antifluorite Mg2Ge (Fm-3m)
functional: optB88-vdW
bulk elastic modulus: 52 GPa
observed: bulk modulus = 54.6 GPa (Voigt average from measured stiffnesses)

tetragonal Pb$_4$Zr$_3$O$_{10}$ (I4/mmm, no. 139)
functional: r²SCAN
heat of formation: -2.51 eV atom⁻¹

tetragonal BaSn$_2$S$_3$ (I4/mmm, no. 139)
functional: GGA-PBEsol
remark: without LO-TO splitting
maximum zone-center phonon frequency (no LO-TO splitting): 223 cm-1

Li5AgSe3 (C2/c)
functional: r²SCAN
shortest Li–Se bond length: 2.58 Å
shortest Ag–Se bond length: 2.67 Å

trigonal KPdInCl$_6$ (P312, no. 149)
functional: r2SCAN+rVV10
ab-plane hole mass: 22 m_e
c-axis hole mass m$_h$,c: 46 m_e

tetragonal Fe$_4$Ir$_5$Ga (P4/mmm, no. 123)
functional: r²SCAN
plasma frequency: 1.60 eV
v$_F$,rms: 2.41 ×10⁵ m/s
λ × ρ$_0$: 55.1 ×10⁻¹⁶ Ω m²
minimum plasma frequency: 0.97 eV
plasma frequency along the direction where it is highest: 1.84 eV
ρ$_{0λ}$ along the best axis: 41.6 ×10⁻¹⁶ Ω m²

monoclinic ordered SnTe$_{0.5}$Se$_{1.5}$ (Pm, no. 6), 300 K
functional: r2SCAN+rVV10
ω at 50% κ$_{ph}$ accumulation (100 nm grains): 55 cm-1
ω at 90% κ$_{ph}$ accumulation (100 nm grains): 99 cm-1

tetragonal AgCuHgGeS$_4$ (I$\bar{4}$, no. 82), Ge vacancy defect, defect formation energy minimized over growth conditions
functional: r2SCAN with HSE06 band edges
remark: further charges may be stable
E$_f$(q = +2, E$_F$ = E$_{VBM}$): 2.16 eV
E$_f$(q = +1, E$_F$ = E$_{VBM}$): 2.68 eV
E$_f$(q = 0, E$_F$ = E$_{VBM}$): 3.08 eV
E$_f$(q = -1, E$_F$ = E$_{VBM}$): 4.20 eV
E$_f$(q = -2, E$_F$ = E$_{VBM}$): 4.83 eV
E$_f$(q = -3, E$_F$ = E$_{VBM}$): 6.17 eV

monoclinic Ag$_2$MgP$_2$S$_6$ (C2/c, no. 15), CB electrons
functional: HSE06 + spin-orbit coupling
thermopower S with 1e+18 carriers/cm³ at 900 K: -588 uV/K
thermopower S with 1e+19 carriers/cm³ at 900 K: -391 uV/K
thermopower S with 1e+20 carriers/cm³ at 900 K: -204 uV/K
thermopower S with 1e+21 carriers/cm³ at 900 K: -73 uV/K

Ge6SSeTe4 (Cm)
functional: GGA-PBEsol
average DOS within approximately ±0.4 eV of the Fermi level: 0.170 states/eV per atom

rhombohedral Ba$_3$Rh$_2$O$_9$ (R$\bar{3}$c, no. 167), 600 K
functional: r²SCAN
lattice contribution to the thermal conductivity: 1.3 W/m·K
κ$_{lat}$ without phonon-isotope scattering: 1.3 W/m·K
phonon thermal conductivity κ$_{ph}$ in grains of size 100 nm: 1.1 W/m·K
lattice thermal diffusivity α$_L$: 0.46 mm²/s
C$_V$ per unit volume: 2.72 MJ/(m³ K)
mode-heat-capacity-weighted average anharmonic linewidth as a percentage of frequency: 4.6

monoclinic ordered Cd$_{0.25}$Zn$_{0.75}$S (Cm, no. 8)
functional: Stillinger-Weber (force field)
cell volume per atom: 21.1 A^3/atom

Nb3Ru5B2 (P4/mbm)
functional: r²SCAN
ħω_p: 2.7 eV
⟨v_F²⟩^(1/2): 0.43 ×10⁶ m/s
spin-summed density of states at the Fermi energy: 0.20 per eV per atom
electron-phonon coupling strength: 0.51
λ$_{tr}$: 0.88
λ$_{tr}$-weighted median phonon energy: 12 meV

zinc-blende BePo
functional: r²SCAN
crystal density: 7.16 g/cc
ΔE vs. competing phases: -115 meV per atom
cohesive energy (E$_{coh}$): 3.11 eV atom⁻¹
observed: density = 7.3 g/cm³ (sphalerite)

monoclinic Sr$_2$PtGa (P2$_1$/m, no. 11)
functional: r²SCAN
shortest Pt–Ga bond length: 2.51 Å
shortest Sr–Ga bond length: 3.21 Å
shortest Sr–Pt bond length: 3.21 Å

cubic MgRuPdIn (F$\bar{4}$3m, no. 216)
functional: r2SCAN+D3(BJ)
average DOS within approximately ±0.2 eV of the Fermi level: 0.387 states/eV per atom
average electron speed at the Fermi level: 6.070 10⁵ m/s

tetragonal WCo (P4/mmm, no. 123)
functional: GGA-PBEsol
average DOS within approximately ±0.2 eV of the Fermi level: 0.615 states/eV per atom
average electron speed at the Fermi level: 5.160 10⁵ m/s
intraband plasma frequency ω$_p$ (isotropic average): 6.473 eV
Drude plasma frequency for light polarized in the basal plane: 6.877 eV
ω$_p$ ∥ c: 5.575 eV
ρ$_{0λ}$ averaged over transport directions: 7.673 10⁻¹⁶ Ω m²

ZnVF6 (P-1)
functional: r2SCAN+U
theoretical electronic band gap: 1.36 eV

hexagonal SmMgPd (P$\bar{6}$2m, no. 189)
functional: r²SCAN
width of the hyperbolic region: 0.00 eV
avg. Im ε$_{inter}$ for λ from 800 to 2500 nm: 41

trigonal BaSr$_2$Te$_3$ (P$\bar{3}$m1, no. 164)
functional: GGA-PBEsol
remark: without LO-TO splitting
maximum zone-center phonon frequency (no LO-TO splitting): 150 cm-1

NbSe$_3$(001) deposited on Gd$_2$Ti$_2$O$_7$(110)
functional: r2SCAN+rVV10
remark: this method failed a lab check: work of separation
work of separation (WoS): 0.742 J m⁻²

monoclinic Cd$_3$SbClI$_2$ (Pm, no. 6), Se substitutional on I (2-fold site), site fraction 1/8
functional: r²SCAN
remark: doubtful
energy of substitution: 1.22 eV

SnSi6 (C2/m)
functional: r²SCAN
crystal density: 3.13 g/cc
ΔE vs. competing phases: 42 meV per atom
cohesive energy (E$_{coh}$): 4.43 eV atom⁻¹
electronic density of states at the Fermi level N(E$_F$): 0.06 per eV per atom

hexagonal Li$_3$Sb (P6$_3$/mmc, no. 194)
functional: r²SCAN
electron effective mass: 0.30 m_e

Bi4SOSe2Cl4 (Cm, monoclinic), [001] axis strained uniaxially by +3%
functional: PET-OMat-S+D3(BJ) (machine-learned potential)
remark: doubtful: it relaxed to a cell whose proportions differ from the given one's by over 8%
wavenumber of the lowest-lying optical phonon at the Brillouin zone centre (negative if imaginary): 11.75 cm-1

Mn4GaAlC2 (P-6m2)
functional: r²SCAN
11 component of the elastic stiffness tensor in Voigt notation: 313 GPa
12 component of the elastic stiffness tensor in Voigt notation: 77.9 GPa
13 component of the elastic stiffness tensor in Voigt notation: 99.2 GPa
33 component of the elastic stiffness tensor in Voigt notation: 317 GPa
44 component of the elastic stiffness tensor in Voigt notation: 94.0 GPa

tetragonal CaAuZn$_2$Sn (I4mm, no. 107)
functional: r²SCAN
unscreened intraband plasma energy: 6.06 eV
minimum unscreened ħω_p over polarizations: 5.64 eV
lowest plasmon energy: 11.60 eV
fraction of incident sunlight absorbed by an opaque specimen: 39 %
daylight transmission at 10 nm thickness: 23 %
width of the hyperbolic region: 0.00 eV

beta-W
functional: r²SCAN
cell volume per atom: 16.1 A^3/atom
observed: volume = 16.42 Å³/atom (diffraction)

calcite-type GaBO$_3$ (10$\bar{1}$4) surface (R$\bar{3}$c, no. 167)
functional: r2SCAN+rVV10
specific surface energy: 1.10 J m⁻²

NbPd14Ag (P4/mmm)
functional: r²SCAN
shortest Nb–Pd bond length: 2.72 Å
shortest Pd–Pd distance: 2.75 Å
shortest Pd–Ag bond length: 2.77 Å

orthorhombic CoRu$_3$Ni$_3$ (Imm2, no. 44)
functional: r2SCAN+rVV10
net magnetization: 0.63 μ_B/atom

Gd2Mn3Sb4S12 (P-1)
functional: r2SCAN shifted to the HSE06 gap
long-wavelength refractive index: 3.05
electronic part of the relative permittivity (ε$_{el}$): 9.29
refractive index at a wavelength of 589 nm: 3.61
Δn (long-wavelength limit): 0.243
optical birefringence at 589 nm: 0.350
photon energy at which the direct absorption coefficient reaches 1 μm⁻¹: 2.08 eV